DFT results

Mn3Sn (P6_3/mmc) was studied in optB88-vdW, where its C33 equals 218 GPa, its C44 equals 31.0 GPa and its C66 equals 61.5 GPa. Experiment gives Mn3Sn (P63/mmc) a C33 of 165.3 GPa (hexagonal kagome, antiferromagnetic, single crystal, 300 K, resonant ultrasound spectroscopy), a C44 of 52 GPa (hexagonal kagome, antiferromagnetic, single crystal, 300 K, resonant ultrasound spectroscopy) and a C66 of 50.8 GPa (hexagonal kagome, antiferromagnetic, single crystal, 300 K, resonant ultrasound spectroscopy).